First-principles data

SiP [R3m]
functional: HSE06+D3(BJ)
calculated energy band gap: 0.86 eV
measured: SiP (Cmc21): band gap 1.71 eV

rhombohedral Ga$_{2}$Zn$_{2}$Au$_{2}$Ca [R$\bar{3}$m], Ag replacing Au, dopant: Ag, 25%
functional: DFT-r2SCAN
average distance from the dopant site to its 7 nearest neighbors: 2.647 Å

trigonal PbAg$_{2}$Rb$_{3}$Cl$_{9}$ [P$\bar{3}$m1]
functional: r2SCAN+rVV10
shortest Ag–Cl distance: 2.55 Å
shortest Pb–Cl distance: 2.67 Å
shortest Rb–Cl distance: 3.51 Å

orthorhombic CuCs$_{2}$Br$_{2}$Cl$_{2}$ [Cmce]
functional: r2SCAN+U+rVV10
shortest Cu–Cl distance: 2.26 Å
shortest Cu–Br distance: 2.51 Å
shortest Cs–Cl distance: 3.49 Å

tetragonal ZnPdY$_{4}$ [P4/mmm]
functional: DFT-PBEsol
frequency of the lowest Γ-point optical mode (negative values denote imaginary frequencies): 62.91 cm⁻¹

orthorhombic ZrO$_{2}$ [Pbca]
functional: DFT-r2SCAN
Zr 4d electron count per atom (filled states): 1.7
centre of gravity of the occupied Zr 4d states with respect to the top of the valence band: -2.93 eV
O 2p electron count per atom (filled states): 4.9
centre of gravity of the occupied O 2p states with respect to the top of the valence band: -1.92 eV

tetragonal Ni$_{2}$MgCe$_{2}$ [P4/mbm]
functional: DFT-r2SCAN
saturation magnetic polarisation J$_{s}$: 0.13 T
spin polarization at the Fermi level: 34 %

tetragonal Ga$_{9}$HfSc$_{2}$ [P4/mmm]
functional: DFT-r2SCAN
calculated E$_{g}$^SOC: 0.00 eV

tetragonal Sn$_{2}$Sc$_{2}$Ba$_{2}$O [I4/mmm], lattice fixed to that of Ba$_{2}$Y$_{2}$Sn$_{2}$O
functional: LAK
optical reflectivity at a wavelength of 589 nm: 37.02 %
589 nm refractive index: 3.107
589 nm extinction coefficient: 1.693
193 nm refractive index: 0.951
193 nm extinction coefficient: 1.660

YCuSnS3 [Ama2]
functional: DFT-HSE06
calculated direct band gap: 2.31 eV
calculated E$_{g}$^SOC: 2.09 eV
calculated min. direct gap (incl. SOC): 2.31 eV

monoclinic CdAg$_{2}$GeTe$_{3}$Se [Cm], F replacing Te, 4b site (0.12, 0.23, 0.73), under growth conditions most favorable to the defect
functional: r2SCAN+rVV10 with HSE06 band edges
formation energy ΔE$_{f}$ with the Fermi level at the center of the bandgap: 1.35 eV

R-3m NaRhO2(0001) on R-3c GaF3(01-12)
functional: r2SCAN+rVV10
interface separation energy: 0.862 J m⁻²
shortest interatomic distance across the interface: 2.10 Å
interface dipole potential: -4.23 eV

hexagonal GaCo$_{3}$ [P6$_{3}$/mmc]
functional: DFT-r2SCAN
crystal density: 8.96 g/cm3
signed distance to the hull of all other phases (positive above): 81 meV/atom
cohesive energy E$_{c}$: 4.24 eV per atom
electronic DOS g(E$_{F}$): 1.17 per eV per atom

orthorhombic Ni$_{3}$B [Pnma]
functional: G0W0@r2SCAN
excited-electron lifetime at 2 eV from one-shot GW: 5.7 fs
electron inelastic mean free path λ at 2 eV in the G0W0 approximation: 2.6 nm
electron inelastic mean free path λ at 5 eV in the G0W0 approximation: 0.8 nm
G0W0 quasiparticle lifetime of holes 2 eV below the Fermi level: 1.6 fs
hot-hole inelastic mean free path λ$_{h}$ at 2 eV from one-shot GW: 0.2 nm

rhombohedral Ag$_{4}$SrSb$_{2}$ [R$\bar{3}$m]
functional: r2SCAN + SOC
remark: The undoped crystal's own electrons and holes change the coefficient by 10 μV/K or more up to 10²¹ per cm³ at 300 K, up to 10²¹ at 600 K and up to 10²¹ at 900 K, and the second set's often at heavier doping and lower temperature too. Those values, of which some even have their sign reversed, hang on the overlap, and on giving electrons and holes the same relaxation time. r2SCAN can close a real gap. HSE06 gives these bands no gap
undoped a-axis Seebeck coefficient at 300 K: 2 μV/K
undoped a-axis Seebeck coefficient at 600 K: 2 μV/K
undoped a-axis Seebeck coefficient at 900 K: 2 μV/K
thermoelectric power of the undoped crystal parallel to the c axis at 300 K: -37 μV/K
thermoelectric power of the undoped crystal parallel to the c axis at 600 K: -71 μV/K
thermoelectric power of the undoped crystal parallel to the c axis at 900 K: -96 μV/K

monoclinic PaK$_{2}$S$_{3}$ [C2/m]
functional: r2SCAN+rVV10
electron effective mass m*: 7.00 mₑ